## fourfold-coordinated F adjacent to Ge and Mg in ZrO2 at Δμ(O) = −3 eV
HSE06 hybrid DFT results
depth of the first electron: 1.19 eV
optical depth of the first electron: 2.60 eV

## Cs2AgSbCl6 double perovskite (Fm-3m)
DFT (PBEsol) results
calculated band gap: 1.12 eV

## CaMgAl (Cmcm)
r2SCAN meta-GGA results
net moment: 0.00 μB/atom

## Ca3PbSn2 (Cmcm)
r2SCAN, from the optical spectrum results
plasma energy of the free electrons: 2.98 eV

## cubic Laves phase LuAl2
r2SCAN+rVV10 results
net moment: 0.00 μB/atom

## Ba2BiNbO6 (Fm-3m)
HSE06 hybrid DFT results
calculated least direct gap: 3.24 eV
lab value: Ba2BiNbO6 (double perovskite, R-3): smallest direct gap 3.24 eV (film, UV-vis transmission and reflection)

## Li2PdCl4 (C2/m)
r2SCAN meta-GGA results
energy of formation: -1.44 eV/atom

## Ca2H(BH4)3 (C2)
r2SCAN meta-GGA results
net moment: 0.00 μB/atom